the rubidium lithium vanadium selenide RbLi2VSe4 (space group I-42m, no. 121) was studied in HSE06, where its theoretical E_gap equals 1.8 eV.
K2EuNb5O15 (space group Pbam) was studied in HSE06, where its theoretical E_gap equals 2.5 eV.
the platinum telluride PtTe2 (space group P-3m1, no. 164) (-2.4% biaxial strain in the (0001) plane) was studied in HSE06, where its theoretical E_gap equals 0.0 eV. Experiment gives PtTe2 (1T monolayer, P-3m1) a band gap of 0.51 eV (monolayer, film, scanning tunneling spectroscopy).
Cr1 Cu13 S16 Si3 (space group P-43n, no. 218) was studied in r²SCAN, where its theoretical E_gap equals 0.0 eV.
Within r²SCAN, the Ni-Ga compound Ni2Ga (space group P-3m1, no. 164) is found to have a theoretical E_gap of 0.0 eV.
Within HSE06, the rubidium scandium gallium fluoride RbScGaF7 (space group Imma, no. 74) is found to have a theoretical E_gap of 7.5 eV.
Within r2SCAN0, H1 I3 O9 Sr1 (space group P2_1/c, no. 14) (on the r2SCAN structure) is found to have a theoretical E_gap of 5.6 eV.
Within HSE06, LiBaLaS3 (space group Pnma) is found to have a theoretical E_gap of 2.7 eV.
Within r2SCAN+rVV10, the chromium rhodium telluride Cr3RhTe8 (space group R-3m, no. 166) is found to have a theoretical E_gap of 0.0 eV.
Al1 As1 O3 (space group R-3, no. 148) was studied in DD-r2SCANH with spin-orbit coupling, where its theoretical E_gap equals 6.7 eV.
Within HSE06+D3, a nanosheet of zirconium tin selenide Zr2Sn3Se10 (space group C2/m, no. 12) (2 layers) is found to have a theoretical E_gap of 1.3 eV.
the Ta-Ga compound TaGa2 (space group Pnma, no. 62) was studied in r²SCAN, where its theoretical E_gap equals 0.0 eV.